Computed values

DFT-PBEsol predicts that rock-salt LaP in Fm-3m has an electronic DOS in a window of about ±0.4 eV centered on the Fermi energy of 0.158 states/eV per atom, a shear modulus (VRH average) of 46.27 GPa, a VRH Young's modulus of 115.9 GPa, a C11 of 181.1 GPa, a C12 of 26.71 GPa and a C44 of 32.41 GPa.
DFT-r2SCAN predicts that HfSi6C7 in R3m has a me* of 1.06 m₀.
DFT-r2SCAN predicts that orthorhombic HoPbPd₂ in No. 59 (remark: 4f levels left out) has a computed E_gap of 0.0 eV.
MACE-MPA-0 (machine-learned potential) gives trigonal N₂NbTa in No. 164 a C44 of 143.9 GPa, a ν (Hill average) of 0.315, a longitudinal acoustic velocity (polycrystalline average) of 7.319 km s⁻¹, an aggregate shear-wave velocity VS of 3.801 km s⁻¹ and a Debye temperature (elastic) of 571.2 K.
DFT-r2SCAN predicts that monoclinic PPt₂Zn in No. 4 (spin polarisation off) has a calculated density of 13.08 g/cm3, an energy of cohesion of 4.53 eV/atom and a density of states at the Fermi level of 0.28 per eV per atom.
PBE+D3(BJ) gives an atomically thin sheet of tetragonal I₂La in No. 139 (1 layer thick) an energy of cleavage of 0.3 J m⁻².
PBEsol with the coupling to phonons gives hexagonal NbS in No. 187 a γ of 7.59 mJ/(mol K²).
DFT-HSE06 gives rhombohedral CsSbSe₂ in No. 166 a computed E_gap of 1.1 eV.
DFT-r2SCAN gives tetragonal Cs₂MgO₄Si in No. 82 an electronic part of the relative permittivity at the r²SCAN level of 2.96.
DFT-PBEsol predicts that zinc blende AlP (+1% uniaxial strain parallel to [001]) has a cell volume per atom of 21 A^3/atom.
DFT-PBEsol gives the hexagonal C₂MgY₂ (11-20) surface in No. 187 (7.5 Å slab) a surface IP of 2.9 eV.
SevenNet-l3i5 (machine-learned potential) gives cubic AgNi₂Sn in No. 225 a lowest zone-center optical phonon frequency (negative if imaginary) of 121.9 1/cm.
r2SCAN's bands with HSE06's correction to the gap (with spin-orbit coupling) gives hexagonal CuKTe in No. 194 (temperature: 600, doping: 20) a computed band gap (+) or band overlap (−) with spin–orbit coupling of 1.63 eV.
r2SCAN+D4 predicts that GeSbI in P3m1 has a calculated density of 5.13 g/cm3 and an E_hull (compound itself excluded from the hull) of 120 meV/atom.
As measured, V3Si (Pm-3n) has a volume of 13.30 Å³/atom (diffraction). DFT-r2SCAN predicts that A15 V3Si in Pm-3n has a cell volume per atom of 13 A^3/atom.
non-SCC DFTB+LJ (tight binding) gives hexagonal BN in No. 187 (-4.5% biaxial strain parallel to (0001)) (remark: doubtful) a directionally averaged hole effective mass (harmonic mean) of 0.806 m₀.
r2SCAN+rVV10 gives triclinic La₃Mo₂₀Na₃S₄₆ in No. 1 a cell volume per atom of 19 A^3/atom.
DFT (LDA) predicts that cubic AlRh₃Y in No. 221 has a lowest zone-center optical phonon frequency (negative if imaginary) of -110.9 1/cm.
DFT-r2SCAN gives Ca6AuN3Br2 in P-3m1 a magnetization M of 0.0 μ_B/atom.
DFT-r2SCAN gives tetragonal BCCeNi in No. 129 a cell volume per atom of 13 A^3/atom.
r2SCAN+rVV10 with independent particles and HSE06's gap gives monoclinic Br₂ClK in No. 10 (gap: HSE06, wavelength: 589, thickness: 500) an electronic contribution to the relative permittivity at the independent-particle level of 4.12.
In the lab, GeTe (Fm-3m) at ambient pressure shows a volume of 27.27 Å³/atom (diffraction). SCAN predicts that alpha-GeTe (at 0.5 GPa) has a cell volume per atom of 26 A^3/atom.
MACE-MPA-0 (machine-learned potential) gives trigonal SSeZn₂ in No. 156 (-1.5% biaxial strain parallel to (0001)) a cell volume per atom of 22 A^3/atom.
DFT-PBE predicts that tetragonal B₂SbTa₂ in No. 127 has a cell volume per atom of 13 A^3/atom.